barium actinium gallium oxide (BaAcGaO4) (#107) by GW (G₀W₀@r2SCAN) → calculated bandgap 4.86 eV
Cs2AgBiBr6 (Fm-3m), at 3 GPa by HSE06@PBE → calculated bandgap 1.96 eV; vs experiment: Cs2AgBiBr6 (Fm-3m) at ambient pressure: band gap 2.3 eV (indirect)
NaCu3Te2 (C2/m) by DFT-r2SCAN → calculated bandgap 0.29 eV
B2NP (#115), uniaxial strain ∥ [001]: +4.5% by DFT-r2SCAN → calculated bandgap 0.81 eV
LiBiO3 (C2/c), on the lattice of LiNbO3 by PBE0@PBE → calculated bandgap 3.63 eV; vs experiment: unstrained LiBiO3 (Pccn): band gap 1.63 eV
PbSbO2I (#63) by DFT-HSE06 → calculated bandgap 2.51 eV; vs experiment: PbSbO2I (alloy, I4/mmm): band gap 2.48 eV (UV/Vis diffuse reflectance)
BaTiS3 (Cc) by DFT-HSE06 → calculated bandgap 0.59 eV; vs experiment: BaTiS3 (hexagonal, P63cm): band gap 0.3 eV (approximate value)
InAl2P3 (P3m1) by DFT-PBEsol → calculated bandgap 1.17 eV
silver tantalum oxide (AgTaO3) (#167) by DFT-HSE06 → calculated bandgap 3.41 eV
Na2CdO2 (Pbcn) by DFT-PBEsol → calculated bandgap 1.01 eV
In2PAs (#156) by DFT-PBEsol (remark: doubtful: so small a gap may close between the k-points) → calculated bandgap 0.07 eV
magnesium copper zinc oxide (Mg2CuZnO4) (#38) by DFT-PBE → calculated bandgap 0.00 eV
Sr4H4BrCl3 (#107) by HSE06@PBE → calculated bandgap 5.10 eV
rubidium titanium fluoride (RbTi2F9) (#15) by DFT-HSE06 → calculated bandgap 7.04 eV
RbLiO (Pnma) by DFT-HSE06 → calculated bandgap 3.85 eV
VMnO3-I by r2SCAN+U → calculated bandgap 1.38 eV